First-principles data

Crystal, Symmetry, System, measured, Method, Result
AlCuGeSiP₄, "I4̄, No. 82", -, -, "r2SCAN, harmonic", "first phonon band gap edge ratio from r2SCAN (upper/lower, 1 when there is no gap) 1.08; zero-point energy EZP from r2SCAN phonons 53.1 meV/atom; r2SCAN phonon entropy Sph(298 K) 180.8 J/(mol K)"
2H-GaSb, -, -, "GaSb (F-43m): heat capacity 11.6 cal/(mol K) (298 K, calorimetry)", r2SCAN+rVV10, "constant-volume heat capacity (Cv, 50 K) 18.2 J/(mol K); constant-volume heat capacity (Cv, 100 K) 33.8 J/(mol K); constant-volume heat capacity (Cv, 200 K) 44.6 J/(mol K); constant-volume heat capacity (Cv, 298 K) 47.4 J/(mol K); constant-volume heat capacity (Cv, 600 K) 49.2 J/(mol K); constant-volume heat capacity (Cv, 1000 K) 49.6 J/(mol K)"
MnSr₃N₃, "P6₃/m, No. 176", -, -, PBEsol+DMFT, Sommerfeld coefficient 42.847 mJ/(mol K²)
Ca2TiO4, Pnma, -, -, "a learned potential, harmonic, at constant volume, without any electrons' part, on a structure that the potential relaxed and DFT didn't", harmonic vibrational heat capacity at T = 298 K using a machine-learning force field (MLFF) 133.7 J/(mol K)
InPu, "P4/mmm, No. 123", -, -, r2SCAN, formation energy relative to the convex hull 5 meV/atom; crystal binding energy relative to isolated atoms 3.25 eV atom⁻¹; total DOS at the Fermi energy 1.23 per eV per atom; bare electronic specific heat coefficient γ 5.82 mJ/(mol K²); crystal density 11.48 g cm⁻³; energy of formation including the spin-orbit interaction -0.407 eV atom⁻¹
AlAgCu₂Sc₄, "R3̄m, No. 166", -, -, r2SCAN, formation energy relative to the convex hull 27 meV/atom; crystal binding energy relative to isolated atoms 4.10 eV atom⁻¹; total DOS at the Fermi energy 0.68 per eV per atom; bare electronic specific heat coefficient γ 12.72 mJ/(mol K²); crystal density 4.98 g cm⁻³
Cd₅Cu₂Cs₄S₈, "C2, No. 5", temperature: 300, -, "PET-MAD, anharmonic (SCPH), at 300 K, on a structure that the potential relaxed and DFT didn't", MLIP-based SCPH volume V at room temperature 28.96 A^3/atom; SCPH vibrational entropy S_vib at room temperature (MLIP) 806 J/(mol K)
InIr₂Mg₂Sc₅, "P4/mbm, No. 127", -, -, r2SCAN, formation energy relative to the convex hull 90 meV/atom; crystal binding energy relative to isolated atoms 4.57 eV atom⁻¹; total DOS at the Fermi energy 0.77 per eV per atom; bare electronic specific heat coefficient γ 18.2 mJ/(mol K²); crystal density 5.78 g cm⁻³; energy of formation including the spin-orbit interaction -0.545 eV atom⁻¹
GaTi₄MgC₂, "P6̄m2, No. 187", -, -, r2SCAN, formation energy relative to the convex hull 45 meV/atom; crystal binding energy relative to isolated atoms 5.50 eV atom⁻¹; total DOS at the Fermi energy 0.46 per eV per atom; bare electronic specific heat coefficient γ 8.64 mJ/(mol K²); crystal density 4.42 g cm⁻³
In₃LaS₆, "P2₁/m, No. 11", -, -, "r2SCAN+rVV10, harmonic, at constant volume", CV(298 K) from r2SCAN harmonic phonons 231 J/(mol K)
BaCu3O4, Cmmm, -, -, PBEsol+DMFT, Sommerfeld coefficient 24.696 mJ/(mol K²)
AlMn₂CrB₄, "Pmmm, No. 47", -, -, r2SCAN, formation energy relative to the convex hull 0.0 meV/atom; crystal binding energy relative to isolated atoms 5.18 eV atom⁻¹; total DOS at the Fermi energy 0.32 per eV per atom; bare electronic specific heat coefficient γ 6.08 mJ/(mol K²); crystal density 5.36 g cm⁻³
TaB, Cmcm, -, -, "a learned potential, harmonic, on a structure that the potential relaxed and DFT didn't", "first phononic band gap edge ratio from a machine-learned interatomic potential (upper/lower, 1 when there is no gap) 2.1; vibrational zero-point energy calculated with a machine learning force field 69.5 meV/atom; vibrational entropy at 298 K by a learned potential 37.2 J/(mol K)"
Pt₃V, "P6₃/mmc, No. 194", -, -, PBEsol+DMFT, Sommerfeld coefficient 23.040 mJ/(mol K²)
ZnAu₅, "C2/m, No. 12", -, -, r2SCAN, formation energy relative to the convex hull 24 meV/atom; crystal binding energy relative to isolated atoms 3.17 eV atom⁻¹; total DOS at the Fermi energy 0.28 per eV per atom; bare electronic specific heat coefficient γ 3.90 mJ/(mol K²); crystal density 17.09 g cm⁻³; energy of formation including the spin-orbit interaction -0.081 eV atom⁻¹
Zr4TiZn, Cmmm, -, -, PBEsol+DMFT, Sommerfeld coefficient 15.882 mJ/(mol K²)
Co₃Fe₂Ge, "P3̄m1, No. 164", -, -, r2SCAN, "constant-volume heat capacity (Cv, 50 K) 18.0 J/(mol K); constant-volume heat capacity (Cv, 100 K) 71.4 J/(mol K); constant-volume heat capacity (Cv, 200 K) 121.2 J/(mol K); constant-volume heat capacity (Cv, 298 K) 136.2 J/(mol K); constant-volume heat capacity (Cv, 600 K) 145.8 J/(mol K); constant-volume heat capacity (Cv, 1000 K) 148.2 J/(mol K)"
Tl₄Pd₂Li₃, "P3̄m1, No. 164", -, -, "r2SCAN, quasi-harmonic to first order, at constant pressure, with the electrons' part, if any", r2SCAN isobaric heat capacity at room temperature 231.3 J/(mol K)
Ru₂LaP₂, "I4/mmm, No. 139", -, "Sommerfeld coefficient 11.5 mJ/(mol K²) (by heat capacity, on single crystals)", r2SCAN, superconducting energy gap 0.50 meV; relative spread of the superconducting gap 89 %; London length λL 58 nm; coherence length 120 nm; electronic heat capacity coefficient renormalised by electron-phonon coupling 11 mJ/(K² mol of formula units); spin-summed Fermi-level DOS 0.55 per eV per atom
Sr3Ni4As4, Immm, -, -, r2SCAN, formation energy relative to the convex hull 42 meV/atom; crystal binding energy relative to isolated atoms 4.01 eV atom⁻¹; total DOS at the Fermi energy 0.61 per eV per atom; bare electronic specific heat coefficient γ 15.9 mJ/(mol K²); crystal density 6.21 g cm⁻³
ZnYPO, "R3̄m, No. 166", -, -, r2SCAN, "constant-volume heat capacity (Cv, 50 K) 17.6 J/(mol K); constant-volume heat capacity (Cv, 100 K) 45.2 J/(mol K); constant-volume heat capacity (Cv, 200 K) 75.2 J/(mol K); constant-volume heat capacity (Cv, 298 K) 86.8 J/(mol K); constant-volume heat capacity (Cv, 600 K) 96.4 J/(mol K); constant-volume heat capacity (Cv, 1000 K) 98.4 J/(mol K)"
VNbAu₂S₄, "P6̄m2, No. 187", -, -, r2SCAN, formation energy relative to the convex hull 3 meV/atom; crystal binding energy relative to isolated atoms 4.61 eV atom⁻¹; total DOS at the Fermi energy 0.03 per eV per atom; bare electronic specific heat coefficient γ 0.64 mJ/(mol K²); crystal density 7.63 g cm⁻³
V₄BaF₁₂, "I4/mmm, No. 139", -, -, r2SCAN+U, formation energy relative to the convex hull 35 meV/atom; total DOS at the Fermi energy 0.24 per eV per atom; bare electronic specific heat coefficient γ 9.7 mJ/(mol K²); crystal density 3.65 g cm⁻³
cubic V₂HfO₇, "Pa3̄, No. 205", -, -, r2SCAN, S_vib at 50 K 27 J/(mol K); S_vib at 100 K 70 J/(mol K); S_vib at 200 K 154 J/(mol K); S_vib at 298 K 221 J/(mol K); S_vib at 600 K 366 J/(mol K); S_vib at 1000 K 485 J/(mol K)